crystal & space group & case & functional & volume [A^3/atom] & experiment \\
\hline
Al1 As2 B1 & P-4m2 & -0.8% uniaxial strain along [001] & DFT-r2SCAN & 18.1 & - \\
Ba2 Ca1 Cu2 O8 Tl2 & I4/mmm & at 8 GPa & PET-MAD-S 1.6 (machine-learned potential) & 13.7 & Ba2 Ca1 Cu2 O8 Tl2 (I4/mmm) at ambient pressure: volume 14.52 Å³/atom (diffraction) \\
Nb2Ge (niobium germanide) & P4/nmm & - & DFT-r2SCAN & 17.2 & - \\
La6GaSn2 intermetallic & P-62m & - & DFT-r2SCAN & 33.6 & - \\
Ni4SbAs & Imma & - & DFT-r2SCAN & 13.7 & - \\
Li2 O3 Te1 & C2/c & - & r2SCAN+rVV10 & 13.1 & Li2 O3 Te1 (C2/m): volume 27.53 Å³/atom (diffraction) \\
InAlSn intermetallic & P6_3/mmc & - & DFT-r2SCAN & 24.1 & - \\
Be3 Co5 Ge1 Si1 & P4/nmm & - & DFT-r2SCAN & 9.5 & - \\
YAl3 intermetallic & R-3m & - & DFT (LDA) & 18.3 & - \\
C1 Cu1 P1 S1 & R3m & - & DFT-HSE06 & 20.5 & - \\
Na3NiF6 & P21/c & - & r2SCAN+U & 12.0 & volume 12.11 Å³/atom (diffraction) \\
Ti2TaIr intermetallic & P4/mmm & - & PET-OMAD-S (machine-learned potential) & 15.6 & - \\
Cs2Rb3TlI6 & C2/m & - & r2SCAN+rVV10 & 50.1 & - \\
Li6AlSb3 (lithium aluminum antimonide) & P2_1/m & - & DFT-r2SCAN & 21.6 & - \\
As1 Ga2 In3 N4 & R3m & - & DFT-r2SCAN & 16.0 & - \\
ordered Sn0.25Si0.75Se2 & C2 & - & DFT-HSE06 & 28.4 & - \\